crystal; space group; system; theory; result; experiment
Na2HgO2; I4/mmm, No. 139; -; PET-OMAD-S (machine-learned potential); entropy at 298.15 K 147.85 J/(mol K); -
ZnTe; F-43m; -; LDA; "mean linear thermal expansion coefficient at 300 K 7.687 10⁻⁶/K; mean Grüneisen parameter at 300 K 0.870; heat capacity at constant pressure at 300 K 48.22 J/(mol K); entropy at 298.15 K 80.06 J/(mol K)"; linear thermal expansion coefficient = 8.2 10⁻⁶/K (300 K), Grüneisen parameter = 0.07 (zincblende, low-temperature limit, from thermal expansion), heat capacity = 51 J/(mol K) (cubic, 300 K), standard entropy = 18.68 cal/(mol K) (zincblende, 298 K)
Mo; Im-3m, No. 229; -; PET-OMAD-S (machine-learned potential); "mean linear thermal expansion coefficient at 300 K 5.478 10⁻⁶/K; mean Grüneisen parameter at 300 K 1.688; heat capacity at constant pressure at 300 K 23.44 J/(mol K); entropy at 298.15 K 29.00 J/(mol K)"; linear thermal expansion coefficient = 4.9 10⁻⁶/K (fibre), Grüneisen parameter = 1.57 (bcc), heat capacity = 24.1 J/(mol K), standard entropy = 6.83 cal/(mol K) (298 K, low-temperature calorimetry)
NaZnAs; P4/nmm, No. 129; -; PET-OMAD-S (machine-learned potential); entropy at 298.15 K 112.20 J/(mol K); -
Ga2AlP3; P3m1, No. 156; -; PBEsol; entropy at 298.15 K 148.14 J/(mol K); -
rock-salt CsBr; Fm-3m; -; PET-OMAD-S (machine-learned potential); "mean linear thermal expansion coefficient at 300 K 39.59 10⁻⁶/K; mean Grüneisen parameter at 300 K 1.610; heat capacity at constant pressure at 300 K 52.38 J/(mol K); entropy at 298.15 K 117.90 J/(mol K)"; "CsBr (CsCl structure, Pm-3m): Grüneisen parameter = 1.93 (298 K, thermal expansion data); CsBr (Pm-3m): heat capacity = 53 J/(mol K) (298 K), standard entropy = 113.05 J/(mol K) (298 K); CsBr (cubic, Pm-3m): linear thermal expansion coefficient = 48 10⁻⁶/K (single crystal)"
rock-salt PbTe; Fm-3m, No. 225; -; PBEsol; "mean linear thermal expansion coefficient at 300 K 18.11 10⁻⁶/K; mean Grüneisen parameter at 300 K 1.993; heat capacity at constant pressure at 300 K 50.96 J/(mol K); entropy at 298.15 K 108.48 J/(mol K)"; linear thermal expansion coefficient = 20.4 10⁻⁶/K (300 K), Grüneisen parameter = 2.03 (rocksalt, X-ray diffraction), heat capacity = 50.6 J/(mol K) (cubic, 298 K), standard entropy = 110 J/(mol K) (298.15 K, evaluated compilation)
TmPtGa; Pnma, No. 62; -; PBEsol, harmonic; "vibrational entropy at 298 K by PBEsol 123.9 J/(mol K); lowest phonon among the waves that double the cell (negative if imaginary) by PBEsol 29 cm⁻¹; highest phonon at Γ without the LO shift by PBEsol 209 cm⁻¹; mean phonon frequency by PBEsol 121 cm⁻¹; zero-point energy by PBEsol 22.4 meV per atom; ratio of the lowest phonon gap's upper edge to its lower (1 if there is no gap) by PBEsol 1.12"; -
CoNiAs2; Pnnm, No. 58; -; a learned potential, quasi-harmonic to first order, at constant pressure, on a structure that the potential relaxed and DFT didn't; heat capacity at constant pressure at 300 K by a learned potential 94.4 J/(mol K); -
BGaAs2; P-4m2, No. 115; -; PET-OMAD-S (machine-learned potential); entropy at 298.15 K 101.76 J/(mol K); -
NbAs; I41md, No. 109; at 10 GPa; PBEsol; "lowest optical phonon at the zone centre (negative if imaginary) 158.9 cm⁻¹; mean linear thermal expansion coefficient at 300 K 4.878 10⁻⁶/K; mean Grüneisen parameter at 300 K 1.394; heat capacity at constant pressure at 300 K 45.14 J/(mol K); entropy at 298.15 K 50.32 J/(mol K)"; NbAs (Weyl semimetal phase, I41md) at ambient pressure: heat capacity = 46.08 J/(mol K) (single crystal, 300 K, thermal relaxation calorimetry)
LuU2N3; I4/mmm; -; PET-OMat, harmonic, at constant volume, on a structure that the potential relaxed and DFT didn't; harmonic heat capacity at 298 K by a learned potential 127.8 J/(mol K); -
ZrIr2Zn; Fm-3m, No. 225; -; PBEsol; "lowest optical phonon at the zone centre (negative if imaginary) 150.0 cm⁻¹; mean linear thermal expansion coefficient at 300 K 7.701 10⁻⁶/K; mean Grüneisen parameter at 300 K 2.034; heat capacity at constant pressure at 300 K 96.64 J/(mol K); entropy at 298.15 K 140.12 J/(mol K)"; -
wurtzite MnO; P63mc, No. 186; -; harmonic phonons (r2SCAN+U, with PBE+U's Born charges); "vibrational entropy at 298 K by r2SCAN+U 47.8 J/(mol K); lowest phonon among the waves that double the cell (negative if imaginary) by r2SCAN+U 57 cm⁻¹; ratio of the lowest phonon gap's upper edge to its lower (1 if there is no gap) by r2SCAN+U 1.43; highest phonon at Γ without the LO shift by r2SCAN+U 493 cm⁻¹; most imaginary phonon (negative, or 0 if there is none) by r2SCAN+U 0 cm⁻¹; lowest optical phonon at Γ (negative if imaginary) by r2SCAN+U 76 cm⁻¹"; "MnO (Fm-3m): standard entropy = 60.2 J/(mol K) (298 K); MnO (rhombohedrally distorted rock salt, type-II antiferromagnetic, Fm-3m): highest zone-centre phonon = 293.6 cm⁻¹ (single crystal, 4.3 K, inelastic neutron scattering)"
KBe2H5; P6mm, No. 183; -; PBEsol, harmonic; "ratio of the lowest phonon gap's upper edge to its lower (1 if there is no gap) by PBEsol 1.32; zero-point energy by PBEsol 152.0 meV per atom; vibrational entropy at 298 K by PBEsol 96.0 J/(mol K); harmonic heat capacity at 298 K by PBEsol 94.4 J/(mol K)"; -
rock-salt NaI; -; at 0.5 GPa; PET-OMAD-S (machine-learned potential); "mean linear thermal expansion coefficient at 300 K 44.56 10⁻⁶/K; mean Grüneisen parameter at 300 K 1.923; heat capacity at constant pressure at 300 K 52.68 J/(mol K); entropy at 298.15 K 96.82 J/(mol K)"; "NaI (Fm-3m) at ambient pressure: linear thermal expansion coefficient = 45.1 10⁻⁶/K (283 K), Grüneisen parameter = 1.74, heat capacity = 50 J/(mol K) (291 K); NaI (cubic, Fm-3m) at ambient pressure: standard entropy = 99 J/(mol K) (298 K)"
L10 PtCd; -; -; PBEsol; entropy at 298.15 K 83.48 J/(mol K); -
In4As3N; P-43m, No. 215; -; PBEsol; "mean linear thermal expansion coefficient at 300 K 4.719 10⁻⁶/K; mean Grüneisen parameter at 300 K 0.607; heat capacity at constant pressure at 300 K 186.00 J/(mol K); entropy at 298.15 K 292.48 J/(mol K)"; -
zinc-blende ZnS; F-43m; -; PBEsol; "mean linear thermal expansion coefficient at 300 K 6.683 10⁻⁶/K; mean Grüneisen parameter at 300 K 0.819; heat capacity at constant pressure at 300 K 45.18 J/(mol K); entropy at 298.15 K 58.56 J/(mol K)"; linear thermal expansion coefficient = 6.6 10⁻⁶/K (zinc blende, 298 K), Grüneisen parameter = -0.14 (zincblende, low-temperature limit, from thermal expansion), heat capacity = 11 cal/(mol K) (sphalerite, 298 K), standard entropy = 57.7 J/(mol K) (298 K, more stable of two crystalline forms)
PdP3; Im-3; -; PBEsol, quasi-harmonic to first order, at constant pressure, with the electrons' part, if any; heat capacity at constant pressure at 300 K by PBEsol 88.0 J/(mol K); -
anti-CdI2-type Ag2O; -; -; PET-OMAD-S (machine-learned potential); "lowest optical phonon at the zone centre (negative if imaginary) 126.2 cm⁻¹; mean linear thermal expansion coefficient at 300 K 11.99 10⁻⁶/K; thermal expansion coefficient across the c axis at 300 K -8.752 10⁻⁶/K; thermal expansion coefficient along the c axis at 300 K 53.49 10⁻⁶/K; mean Grüneisen parameter at 300 K 1.483; heat capacity at constant pressure at 300 K 71.10 J/(mol K)"; Ag2O (cubic, Pn-3m): heat capacity = 65.9 J/(mol K) (298.15 K)
sudburyite (PdSb); P63/mmc; -; PBEsol; entropy at 298.15 K 84.16 J/(mol K); -
Cs3AgO; P63/mmc, No. 194; element: Ag; PBEsol, harmonic; "ratio of the lowest phonon gap's upper edge to its lower (1 if there is no gap) by PBEsol 1.4; zero-point energy by PBEsol 15.6 meV per atom; vibrational entropy at 298 K by PBEsol 281.0 J/(mol K); harmonic heat capacity at 298 K by PBEsol 122.0 J/(mol K); mean frequency of Ag's vibrations by PBEsol 33 cm⁻¹"; -
RbAgAu2Se2; C2/m, No. 12; element: Rb; r2SCAN+rVV10, harmonic; "ratio of the lowest phonon gap's upper edge to its lower (1 if there is no gap) by r2SCAN 1.25; zero-point energy by r2SCAN 18.7 meV per atom; vibrational entropy at 298 K by r2SCAN 299.4 J/(mol K); mean frequency of Rb's vibrations by r2SCAN 62 cm⁻¹; mean force constant of Rb by r2SCAN 21 N/m; root-mean-square displacement of Rb along one axis at 0 K by r2SCAN 0.0603 Å"; -
C; Fd-3m, No. 227; -; PBE; "mean linear thermal expansion coefficient at 300 K 1.098 10⁻⁶/K; mean Grüneisen parameter at 300 K 0.769; heat capacity at constant pressure at 300 K 6.373 J/(mol K); entropy at 298.15 K 2.419 J/(mol K)"; linear thermal expansion coefficient = 1 10⁻⁶/K (293 K, selected literature value), Grüneisen parameter = 1.1 (diamond, 293 K, from expansion), heat capacity = 6.08 J/(mol K) (diamond, 293 K), standard entropy = 2.362 J/(mol K) (diamond, 298 K)
Pb2MgS2Se; P-3m1, No. 164; -; PBEsol; entropy at 298.15 K 246.54 J/(mol K); -
Na2Be2AsP; P-6m2, No. 187; -; r2SCAN, harmonic; "ratio of the lowest phonon gap's upper edge to its lower (1 if there is no gap) by r2SCAN 1.31; zero-point energy by r2SCAN 53.1 meV per atom; vibrational entropy at 298 K by r2SCAN 147.6 J/(mol K)"; -
MgTe; Cmc21, No. 36; -; PBEsol; "mean linear thermal expansion coefficient at 300 K 2.637 10⁻⁶/K; mean Grüneisen parameter at 300 K 0.247; heat capacity at constant pressure at 300 K 47.00 J/(mol K); entropy at 298.15 K 78.46 J/(mol K)"; MgTe (phase not stated): standard entropy = 74.48 J/(mol K) (298.15 K)
BaTb2O4; Pnma, No. 62; -; r2SCAN, quasi-harmonic to first order, at constant pressure, with the electrons' part, if any; heat capacity at constant pressure at 300 K by r2SCAN 151.9 J/(mol K); -
rock-salt ZrC; -; at 12 GPa; PBEsol; "mean linear thermal expansion coefficient at 300 K 4.166 10⁻⁶/K; mean Grüneisen parameter at 300 K 1.427; heat capacity at constant pressure at 300 K 36.56 J/(mol K); entropy at 298.15 K 30.50 J/(mol K)"; "ZrC (Fm-3m) at ambient pressure: heat capacity = 9 cal/(mol K) (single crystal, 298.15 K), standard entropy = 7.96 cal/(mol K) (single crystal, 298.15 K); ZrC (NaCl type, Fm-3m) at ambient pressure: linear thermal expansion coefficient = 6.6 10⁻⁶/K (283 to 773 K)"
TaNb; Pm-3m, No. 221; -; PBE; "mean linear thermal expansion coefficient at 300 K 7.276 10⁻⁶/K; mean Grüneisen parameter at 300 K 1.748; heat capacity at constant pressure at 300 K 50.70 J/(mol K); entropy at 298.15 K 78.58 J/(mol K)"; -
ScIn2AlN4; Cmmm, No. 65; -; PBEsol; "lowest optical phonon at the zone centre (negative if imaginary) 101.0 cm⁻¹; mean linear thermal expansion coefficient at 300 K 12.67 10⁻⁶/K; mean Grüneisen parameter at 300 K 2.610; heat capacity at constant pressure at 300 K 164.64 J/(mol K); entropy at 298.15 K 164.64 J/(mol K)"; -